Calculated properties

formula & symmetry & case & functional & result & observed \\
\hline
BaGaSnF$_7$ & P$\bar{1}$, No. 2 & - & r²SCAN & theoretical density 5.04 g/cc; energy above the lowest-energy combination of other phases 13 meV atom⁻¹; E$_{coh}$ 4.61 eV per atom & - \\
K2Ge2Si2O7 & P-3m1 & - & HSE06 & calculated VBM–CBM gap 4.5 eV & - \\
K3RhCl6 & P21/c & - & HSE06 & calculated VBM–CBM gap 3.6 eV & - \\
langbeinite-type Rb$_2$Mg$_2$Cr$_3$O$_{12}$ & - & - & HSE06 & calculated minimum direct band gap 4.23 eV & - \\
LiBeP & P4/nmm, No. 129 & - & r2SCAN+rVV10 with independent particles and HSE06's gap, at 589 nm & refractive-index anisotropy Δn at 589 nm (when below the direct energy gap) 0.148; refractive index at 589 nm (for photon energies below the direct gap) 3.02 & - \\
Sr$_2$LaAsO$_6$ & Fm$\bar{3}$m, No. 225 & - & r2SCANh & heat of formation -2.7 eV per atom & - \\
Li$_2$Be$_2$Se$_3$ & R$\bar{3}$m, No. 166 & - & HSE06+D3 & calculated VBM–CBM gap 1.1 eV & - \\
TlBiGe2Se6 & P1 & - & r2SCAN+rVV10 & net magnetization 0.0 Bohr magnetons per atom & - \\
CoFe(110) surface & Pm$\bar{3}$m, No. 221 & 7.9 Å thick film & r²SCAN & near-Fermi-level density of states (DOS, window half-width ≈ 0.2 eV) 0.434 states/eV per atom; spin polarisation near the Fermi level -39.33 %; highest spin moment of any atom 3.100 Bohr magnetons & - \\
Cs$_2$FeIF$_6$ & P4/m, No. 83 & - & r2SCAN+U & V/N 22 Å³/atom & - \\
Na3N & Pm-3m & - & r2SCAN+rVV10 & free-carrier plasma frequency along the direction where it is highest 0.56 eV; ω$_p$,mid/ω$_p$,min 1.0 & - \\
BaSnF6 & Fm-3m & - & GGA-PBE & heat of formation -3.1 eV per atom & - \\
Pt$_2$GeSi & Pmm2, No. 25 & with the lattice vectors of Ni$_2$GeSi & GGA-PBEsol & λ$_{ep}$ 0.126; conduction-electron mean free path at 300 K 40.26 nm & - \\
FeO$_2$ & I$\bar{4}$2d, No. 122 & double counting: following, kelvin: 600 & PBEsol+DMFT at 600 K, paramagnetic & DMFT band gap in the paramagnetic phase 0.0 eV; DMFT long-time local moment along one axis in the paramagnetic state, maximum over sites 3.6 Bohr magnetons; max. local √⟨m_z²⟩ (DMFT) 3.79 Bohr magnetons & - \\
LaCoO3 & Pnma & no spin & r2SCAN+U & heat of formation -2.5 eV per atom & LaCoO3 (R-3c): formation enthalpy -1232 kJ/mol (powder, 298.15 K, acid solution calorimetry) \\
B1 YN & - & - & GGA-PBEsol & net magnetization 0.0 Bohr magnetons per atom & - \\
AgPb$_2$BiSe$_4$ & Cmmm, No. 65 & - & r2SCAN+rVV10 & theoretical density 8.11 g/cc; energy above the lowest-energy combination of other phases 33 meV atom⁻¹; E$_{coh}$ 3.31 eV per atom; density of states at the Fermi level 0.01 per eV per atom & - \\
Li$_4$BN$_2$(N$_3$) & P4/mmm, No. 123 & - & HSE06 & calculated VBM–CBM gap 4.5 eV & - \\
KScTe4 & P4/nbm & - & r²SCAN & theoretical density 5.06 g/cc; energy above the lowest-energy combination of other phases 34 meV atom⁻¹; E$_{coh}$ 3.28 eV per atom & - \\
HfZrCN & P4/mmm, No. 123 & neutral boron interstitial, relative to the pure elements, supercell of 32 atoms & PET-MAD-S 1.6 (machine-learned potential) & defect formation energy 4.2 eV & - \\
TaP & I4$_1$md, No. 109 & - & GGA-PBE & V/N 16 Å³/atom & - \\
YScCCl$_2$ & R3m, No. 160 & - & HSE06 & calculated minimum direct band gap 1.88 eV & - \\
TiCo$_3$B$_2$ & P6/mmm, No. 191 & - & r²SCAN & heat of formation -0.4 eV per atom & - \\
LiHfRh$_2$ & Fm$\bar{3}$m, No. 225 & - & PBEsol with the coupling to phonons & electronic specific heat coefficient γ 5.06 mJ/(mol K²) & - \\